Simulation summary

In experiments on Ti (P63/mmc), the linear thermal expansion coefficient is 8.5 10⁻⁶/K (hcp, 298 K), the Grüneisen parameter is 1.18 (at normal volume (V/V0 = 1)), the heat capacity is 24.8 J/(mol K) (α, 293 K) and the standard entropy is 7.24 cal/(mol K) (α, 298 K).
Task: estimate the PET-OMAD-S (machine-learned potential) result for alpha-Ti.
Answer: lowest optical phonon at the zone centre (negative if imaginary) 135.9 cm⁻¹, mean linear thermal expansion coefficient at 300 K 3.937 10⁻⁶/K, mean Grüneisen parameter at 300 K 0.555, heat capacity at constant pressure at 300 K 23.33 J/(mol K) and entropy at 298.15 K 30.18 J/(mol K)

Q: What does PBEsol give for Hg2Na (space group #191)?
A: The lowest optical phonon at the zone centre (negative if imaginary) is 28.01 cm⁻¹, the mean linear thermal expansion coefficient at 300 K is 40.81 10⁻⁶/K, the thermal expansion coefficient across the c axis at 300 K is 21.40 10⁻⁶/K, the thermal expansion coefficient along the c axis at 300 K is 79.63 10⁻⁶/K, the mean Grüneisen parameter at 300 K is 2.248 and the heat capacity at constant pressure at 300 K is 80.40 J/(mol K).

Task: estimate the PBEsol result for GaYN2 (space group P-4m2).
Answer: lowest optical phonon at the zone centre (negative if imaginary) 161.3 cm⁻¹, mean electronic relative permittivity 7.190, mean linear thermal expansion coefficient at 300 K 4.049 10⁻⁶/K, mean Grüneisen parameter at 300 K 0.737, heat capacity at constant pressure at 300 K 78.80 J/(mol K) and entropy at 298.15 K 84.12 J/(mol K)

Q: What does PET-OMAD-S (machine-learned potential) give for LuKS2 (space group #166)?
A: The lowest optical phonon at the zone centre (negative if imaginary) is 92.53 cm⁻¹, the mean linear thermal expansion coefficient at 300 K is 7.075 10⁻⁶/K, the thermal expansion coefficient across the c axis at 300 K is 10.67 10⁻⁶/K, the thermal expansion coefficient along the c axis at 300 K is -0.114 10⁻⁶/K, the mean Grüneisen parameter at 300 K is 0.555 and the heat capacity at constant pressure at 300 K is 95.60 J/(mol K).

Q: What does PBEsol give for TaW2Nb (space group Pmmm)?
A: The lowest optical phonon at the zone centre (negative if imaginary) is 143.8 cm⁻¹, the mean linear thermal expansion coefficient at 300 K is 5.448 10⁻⁶/K, the mean Grüneisen parameter at 300 K is 1.739, the heat capacity at constant pressure at 300 K is 97.20 J/(mol K) and the entropy at 298.15 K is 133.00 J/(mol K).

In experiments on NaCoO2 (R-3m), the linear thermal expansion coefficient is 9.8 10⁻⁶/K (O3-type layered, powder, in the basal plane, 300 K, temperature-dependent synchrotron XRD) and the linear thermal expansion coefficient is 17.1 10⁻⁶/K (O3-type layered, powder, along c, 300 K, temperature-dependent synchrotron XRD).
Task: estimate the PET-OMAD-S (machine-learned potential) result for O3-NaCoO2 (space group R-3m).
Answer: lowest optical phonon at the zone centre (negative if imaginary) 195.8 cm⁻¹, mean linear thermal expansion coefficient at 300 K 8.710 10⁻⁶/K, thermal expansion coefficient across the c axis at 300 K 0.067 10⁻⁶/K, thermal expansion coefficient along the c axis at 300 K 26.00 10⁻⁶/K, mean Grüneisen parameter at 300 K 1.162 and heat capacity at constant pressure at 300 K 75.72 J/(mol K)

Q: What does PET-OMAD-S (machine-learned potential) give for TiHf2N3 (space group #164)?
A: The lowest optical phonon at the zone centre (negative if imaginary) is 109.3 cm⁻¹, the mean linear thermal expansion coefficient at 300 K is 7.650 10⁻⁶/K, the mean Grüneisen parameter at 300 K is 1.885, the heat capacity at constant pressure at 300 K is 117.78 J/(mol K) and the entropy at 298.15 K is 121.92 J/(mol K).

Experiment gives CuGaS2 (I-42d) a linear thermal expansion coefficient of 8 10⁻⁶/K (chalcopyrite, 295 K, X-ray diffraction) and a heat capacity of 89.2 J/(mol K) (single crystal).
Q: What does PET-OMAD-S (machine-learned potential) give for chalcopyrite CuGaS2 (space group I-42d)?
A: The lowest optical phonon at the zone centre (negative if imaginary) is 78.09 cm⁻¹, the mean linear thermal expansion coefficient at 300 K is 7.683 10⁻⁶/K, the mean Grüneisen parameter at 300 K is 0.939, the heat capacity at constant pressure at 300 K is 90.40 J/(mol K) and the entropy at 298.15 K is 119.84 J/(mol K).

Task: estimate the PBEsol result for IrAsSe (space group #198).
Answer: lowest optical phonon at the zone centre (negative if imaginary) 116.7 cm⁻¹, mean linear thermal expansion coefficient at 300 K 6.020 10⁻⁶/K, mean Grüneisen parameter at 300 K 1.453, heat capacity at constant pressure at 300 K 69.36 J/(mol K) and entropy at 298.15 K 84.69 J/(mol K)

Task: estimate the PBEsol result for CaMg2Bi2 (space group P-3m1).
Answer: lowest optical phonon at the zone centre (negative if imaginary) 57.57 cm⁻¹, mean linear thermal expansion coefficient at 300 K 15.53 10⁻⁶/K, thermal expansion coefficient across the c axis at 300 K 13.61 10⁻⁶/K, thermal expansion coefficient along the c axis at 300 K 19.37 10⁻⁶/K, mean Grüneisen parameter at 300 K 1.317 and heat capacity at constant pressure at 300 K 121.60 J/(mol K)

Q: What does PBEsol give for MgAg2Sc (space group #225)?
A: The lowest optical phonon at the zone centre (negative if imaginary) is 84.63 cm⁻¹, the mean linear thermal expansion coefficient at 300 K is 16.08 10⁻⁶/K, the mean Grüneisen parameter at 300 K is 1.842, the heat capacity at constant pressure at 300 K is 99.44 J/(mol K) and the entropy at 298.15 K is 154.72 J/(mol K).

Q: What does PET-OMAD-S (machine-learned potential) give for InGaO2 (space group R-3m)?
A: The lowest optical phonon at the zone centre (negative if imaginary) is 62.26 cm⁻¹, the mean linear thermal expansion coefficient at 300 K is 8.578 10⁻⁶/K, the thermal expansion coefficient across the c axis at 300 K is 8.200 10⁻⁶/K, the thermal expansion coefficient along the c axis at 300 K is 9.334 10⁻⁶/K, the mean Grüneisen parameter at 300 K is 1.266 and the heat capacity at constant pressure at 300 K is 83.04 J/(mol K).

In the lab, Nb0.75Sb0.25 (alloy, Pm-3n) shows a heat capacity of 24.45 J/(mol K) (300 K, heat-pulse calorimetry).
Task: estimate the PET-OMAD-S (machine-learned potential) result for A15 Nb3Sb.
Answer: lowest optical phonon at the zone centre (negative if imaginary) 108.0 cm⁻¹, mean linear thermal expansion coefficient at 300 K 8.023 10⁻⁶/K, mean Grüneisen parameter at 300 K 1.825, heat capacity at constant pressure at 300 K 95.96 J/(mol K) and entropy at 298.15 K 131.64 J/(mol K)

Task: estimate the PET-OMAD-S (machine-learned potential) result for GeSi3 (space group P3m1).
Answer: lowest optical phonon at the zone centre (negative if imaginary) 61.88 cm⁻¹, mean linear thermal expansion coefficient at 300 K 1.800 10⁻⁶/K, thermal expansion coefficient across the c axis at 300 K 3.864 10⁻⁶/K, thermal expansion coefficient along the c axis at 300 K -2.327 10⁻⁶/K, mean Grüneisen parameter at 300 K 0.263 and heat capacity at constant pressure at 300 K 83.64 J/(mol K)

Task: estimate the PBEsol result for NbTiN2 (space group #187).
Answer: lowest optical phonon at the zone centre (negative if imaginary) 202.1 cm⁻¹, mean linear thermal expansion coefficient at 300 K 5.522 10⁻⁶/K, thermal expansion coefficient across the c axis at 300 K 5.663 10⁻⁶/K, thermal expansion coefficient along the c axis at 300 K 5.239 10⁻⁶/K, mean Grüneisen parameter at 300 K 1.632 and heat capacity at constant pressure at 300 K 75.00 J/(mol K)

Q: What does PBEsol give for AlAu2Li (space group #225)?
A: The lowest optical phonon at the zone centre (negative if imaginary) is 84.07 cm⁻¹, the mean linear thermal expansion coefficient at 300 K is 17.55 10⁻⁶/K, the mean Grüneisen parameter at 300 K is 2.367, the heat capacity at constant pressure at 300 K is 94.88 J/(mol K) and the entropy at 298.15 K is 145.16 J/(mol K).

Q: What does PBEsol give for Al2PAs (space group I-42d)?
A: The lowest optical phonon at the zone centre (negative if imaginary) is 105.4 cm⁻¹, the mean electronic relative permittivity is 8.927, the mean linear thermal expansion coefficient at 300 K is 2.966 10⁻⁶/K, the mean Grüneisen parameter at 300 K is 0.431, the heat capacity at constant pressure at 300 K is 85.60 J/(mol K) and the entropy at 298.15 K is 98.52 J/(mol K).

In experiments on PbCl2 (Pnma), the linear thermal expansion coefficient is 31 10⁻⁶/K (293 to 393 K), the heat capacity is 75.52 J/(mol K) (298 K) and the standard entropy is 32.5 cal/(mol K) (single crystal, 298 K, emf cell measurements).
Q: What does PBEsol give for PbCl2 (space group #225)?
A: The lowest optical phonon at the zone centre (negative if imaginary) is 78.29 cm⁻¹, the mean linear thermal expansion coefficient at 300 K is 31.49 10⁻⁶/K, the mean Grüneisen parameter at 300 K is 2.817, the heat capacity at constant pressure at 300 K is 78.63 J/(mol K) and the entropy at 298.15 K is 136.14 J/(mol K).

Q: What does PBEsol give for ScCaGeH (space group #187)?
A: The lowest optical phonon at the zone centre (negative if imaginary) is 93.20 cm⁻¹, the mean linear thermal expansion coefficient at 300 K is 11.99 10⁻⁶/K, the mean Grüneisen parameter at 300 K is 1.124, the heat capacity at constant pressure at 300 K is 83.24 J/(mol K) and the entropy at 298.15 K is 109.80 J/(mol K).

Q: What does PET-OMAD-S (machine-learned potential) give for WSi3C4 (space group #156)?
A: The lowest optical phonon at the zone centre (negative if imaginary) is 84.47 cm⁻¹, the mean linear thermal expansion coefficient at 300 K is 2.693 10⁻⁶/K, the mean Grüneisen parameter at 300 K is 0.761, the heat capacity at constant pressure at 300 K is 123.44 J/(mol K) and the entropy at 298.15 K is 113.04 J/(mol K).

Task: estimate the PET-OMAD-S (machine-learned potential) result for Pd2SrSi2 (space group #139).
Answer: lowest optical phonon at the zone centre (negative if imaginary) 110.3 cm⁻¹, mean linear thermal expansion coefficient at 300 K 14.27 10⁻⁶/K, mean Grüneisen parameter at 300 K 1.913, heat capacity at constant pressure at 300 K 118.85 J/(mol K) and entropy at 298.15 K 164.05 J/(mol K)

Task: estimate the PBEsol result for GaAlP2 (space group I-42d).
Answer: lowest optical phonon at the zone centre (negative if imaginary) 109.0 cm⁻¹, mean linear thermal expansion coefficient at 300 K 3.520 10⁻⁶/K, mean Grüneisen parameter at 300 K 0.522, heat capacity at constant pressure at 300 K 85.04 J/(mol K) and entropy at 298.15 K 95.88 J/(mol K)

Task: estimate the PBEsol result for Al2Ta (space group #191).
Answer: lowest optical phonon at the zone centre (negative if imaginary) 111.0 cm⁻¹, mean linear thermal expansion coefficient at 300 K 9.528 10⁻⁶/K, thermal expansion coefficient across the c axis at 300 K 6.095 10⁻⁶/K, thermal expansion coefficient along the c axis at 300 K 16.39 10⁻⁶/K, mean Grüneisen parameter at 300 K 1.741 and heat capacity at constant pressure at 300 K 69.66 J/(mol K)

Q: What does PBEsol give for defect chalcopyrite In2CdTe4 (space group #82)?
A: The lowest optical phonon at the zone centre (negative if imaginary) is 45.38 cm⁻¹, the mean linear thermal expansion coefficient at 300 K is 9.509 10⁻⁶/K, the mean Grüneisen parameter at 300 K is 0.635, the heat capacity at constant pressure at 300 K is 171.22 J/(mol K) and the entropy at 298.15 K is 331.17 J/(mol K).

Q: What does PBEsol give for delafossite CuGaO2 (space group R-3m) (at 10 GPa)?
A: The lowest optical phonon at the zone centre (negative if imaginary) is 126.8 cm⁻¹, the mean linear thermal expansion coefficient at 300 K is 5.081 10⁻⁶/K, the thermal expansion coefficient across the c axis at 300 K is 7.425 10⁻⁶/K, the thermal expansion coefficient along the c axis at 300 K is 0.393 10⁻⁶/K, the mean Grüneisen parameter at 300 K is 1.000 and the heat capacity at constant pressure at 300 K is 75.52 J/(mol K).

Experimentally, HfB2 (P6/mmm) has a linear thermal expansion coefficient of 5.54 10⁻⁶/K (AlB2 type, 298 to 1273 K), a linear thermal expansion coefficient of 6.39 10⁻⁶/K (polycrystal, in the basal plane, 298 to 1023 K, high-temperature X-ray diffraction), a linear thermal expansion coefficient of 6.81 10⁻⁶/K (polycrystal, along c, 298 to 1023 K, high-temperature X-ray diffraction) and a heat capacity of 11.89 cal/(mol K) (293 K).
Q: What does PBEsol give for AlB2-type HfB2?
A: The lowest optical phonon at the zone centre (negative if imaginary) is 451.3 cm⁻¹, the mean linear thermal expansion coefficient at 300 K is 4.694 10⁻⁶/K, the thermal expansion coefficient across the c axis at 300 K is 3.944 10⁻⁶/K, the thermal expansion coefficient along the c axis at 300 K is 6.194 10⁻⁶/K, the mean Grüneisen parameter at 300 K is 1.367 and the heat capacity at constant pressure at 300 K is 48.30 J/(mol K).

Task: estimate the PET-OMAD-S (machine-learned potential) result for defect chalcopyrite Al2HgTe4.
Answer: lowest optical phonon at the zone centre (negative if imaginary) 40.25 cm⁻¹, mean linear thermal expansion coefficient at 300 K 6.491 10⁻⁶/K, mean Grüneisen parameter at 300 K 0.451, heat capacity at constant pressure at 300 K 165.34 J/(mol K) and entropy at 298.15 K 295.82 J/(mol K)

Q: What does PET-OMAD-S (machine-learned potential) give for ZnCdO2 (space group #115)?
A: The lowest optical phonon at the zone centre (negative if imaginary) is 49.83 cm⁻¹, the mean linear thermal expansion coefficient at 300 K is 2.550 10⁻⁶/K, the mean Grüneisen parameter at 300 K is 0.371, the heat capacity at constant pressure at 300 K is 83.44 J/(mol K) and the entropy at 298.15 K is 105.56 J/(mol K).

Task: estimate the PET-OMAD-S (machine-learned potential) result for CdMgS2 (space group #156).
Answer: lowest optical phonon at the zone centre (negative if imaginary) 58.16 cm⁻¹, mean linear thermal expansion coefficient at 300 K 5.083 10⁻⁶/K, thermal expansion coefficient across the c axis at 300 K 6.772 10⁻⁶/K, thermal expansion coefficient along the c axis at 300 K 1.706 10⁻⁶/K, mean Grüneisen parameter at 300 K 0.549 and heat capacity at constant pressure at 300 K 90.76 J/(mol K)

Task: estimate the PBEsol result for antiperovskite InTi3C.
Answer: lowest optical phonon at the zone centre (negative if imaginary) 169.2 cm⁻¹, mean linear thermal expansion coefficient at 300 K 6.783 10⁻⁶/K, mean Grüneisen parameter at 300 K 1.356, heat capacity at constant pressure at 300 K 107.30 J/(mol K) and entropy at 298.15 K 121.95 J/(mol K)

Experiment gives ZrB2 (P6/mmm) a linear thermal expansion coefficient of 6.8 10⁻⁶/K (AlB2 type), a linear thermal expansion coefficient of 6.66 10⁻⁶/K (in the basal plane, 300 to 1073 K, push-rod dilatometry), a linear thermal expansion coefficient of 5.9 10⁻⁶/K (along c, 300 K, high-temperature X-ray powder diffraction) and a heat capacity of 11.53 cal/(mol K) (single crystal, 298.15 K).
Task: estimate the PBEsol result for AlB2-type ZrB2.
Answer: lowest optical phonon at the zone centre (negative if imaginary) 461.9 cm⁻¹, mean linear thermal expansion coefficient at 300 K 4.672 10⁻⁶/K, thermal expansion coefficient across the c axis at 300 K 4.063 10⁻⁶/K, thermal expansion coefficient along the c axis at 300 K 5.891 10⁻⁶/K, mean Grüneisen parameter at 300 K 1.333 and heat capacity at constant pressure at 300 K 48.21 J/(mol K)

Task: estimate the PBEsol result for delafossite InCuO2 (space group #166).
Answer: lowest optical phonon at the zone centre (negative if imaginary) 125.0 cm⁻¹, mean linear thermal expansion coefficient at 300 K 4.143 10⁻⁶/K, thermal expansion coefficient across the c axis at 300 K 4.936 10⁻⁶/K, thermal expansion coefficient along the c axis at 300 K 2.557 10⁻⁶/K, mean Grüneisen parameter at 300 K 0.647 and heat capacity at constant pressure at 300 K 80.80 J/(mol K)